PbTi₂SnO₆ (lead titanium tin oxide) [Amm2] / DFT-PBEsol / lowest zone-center optical phonon frequency (negative if imaginary) 62.83 cm⁻¹
intermetallic ScNi₄Cu [F4̄3m], 6 GPa / DFT-PBEsol / lowest zone-center optical phonon frequency (negative if imaginary) 117.1 cm⁻¹
PdPt₇Ge₂ (palladium platinum germanide) [Cm] / DFT-PBEsol / lowest zone-center optical phonon frequency (negative if imaginary) 49.99 cm⁻¹
CaAgZnSi₂ (calcium silver zinc silicide) [I4̄m2], (001) plane strained biaxially by -1.5% / hybrid DFT (HSE06) / lowest zone-center optical phonon frequency (negative if imaginary) 102.2 cm⁻¹
InGa₃P₃As [P3m1] / DFT (r2SCAN) / lowest zone-center optical phonon frequency (negative if imaginary) 53.21 cm⁻¹ / lattice thermal conductivity (κxx + κyy + κzz)/3 at 300 K 36.82 W m⁻¹ K⁻¹ / phonon thermal conductivity perpendicular to the c-axis at 300 K 40.31 W m⁻¹ K⁻¹ / direction-averaged lattice contribution to the thermal conductivity at 300 K with every element isotopically pure 37.78 W m⁻¹ K⁻¹
intermetallic Ag₃ZnAl₆ [P3̄m1] / DFT-PBEsol / lowest zone-center optical phonon frequency (negative if imaginary) 26.58 cm⁻¹
K₂CaPbBr₆ (potassium calcium lead bromide) [Fm3̄m] / PET-OMAD-S (machine-learned potential) / lowest zone-center optical phonon frequency (negative if imaginary) -53.75 cm⁻¹
SrCaF₄ (strontium calcium fluoride) [P4/mmm] / DFT-PBEsol / lowest zone-center optical phonon frequency (negative if imaginary) 145.5 cm⁻¹ / lattice thermal conductivity (κxx + κyy + κzz)/3 at 300 K 4.786 W m⁻¹ K⁻¹ / phonon thermal conductivity perpendicular to the c-axis at 300 K 5.239 W m⁻¹ K⁻¹ / lattice thermal conductivity κL along c at 300 K 3.881 W m⁻¹ K⁻¹ / direction-averaged lattice contribution to the thermal conductivity at 300 K with every element isotopically pure 4.793 W m⁻¹ K⁻¹; vs experiment: SrCaF4 (alloy, Fm-3m): thermal conductivity = 3.38 W/(m K) (295 K)
Sr2Sc3InO8 [Cm], +1.5% biaxial strain in the (100) plane / DFT-PBEsol / lowest zone-center optical phonon frequency (negative if imaginary) 78.52 cm⁻¹
Hg3ZnS2Te2 [Pmm2] / DFT-PBEsol / lowest zone-center optical phonon frequency (negative if imaginary) 11.87 cm⁻¹
TaZr₃CN₃ [Pmm2] / PET-OMat-S (machine-learned potential) / lowest zone-center optical phonon frequency (negative if imaginary) 98.93 cm⁻¹
SiP [R-3m] / rev-vdW-DF2 / lowest zone-center optical phonon frequency (negative if imaginary) 106.8 cm⁻¹ / lattice thermal conductivity (κxx + κyy + κzz)/3 at 300 K 64.35 W m⁻¹ K⁻¹ / phonon thermal conductivity perpendicular to the c-axis at 300 K 93.84 W m⁻¹ K⁻¹ / lattice thermal conductivity κL along c at 300 K 5.374 W m⁻¹ K⁻¹ / direction-averaged lattice contribution to the thermal conductivity at 300 K with every element isotopically pure 66.01 W m⁻¹ K⁻¹
intermetallic BaCu₂ [Fd3̄m] / DFT-PBEsol / lowest zone-center optical phonon frequency (negative if imaginary) -49.82 cm⁻¹
intermetallic ZrPd [P4/nmm] / PBEsol+SOC / lowest zone-center optical phonon frequency (negative if imaginary) 111.0 cm⁻¹
TlSe-type InGaTe₂, (110) plane strained biaxially by -2% / DFT-PBEsol (remark: doubtful) / lowest zone-center optical phonon frequency (negative if imaginary) -40.42 cm⁻¹
intermetallic ScZrCuZn [P4mm] / DFT-PBEsol / lowest zone-center optical phonon frequency (negative if imaginary) 120.6 cm⁻¹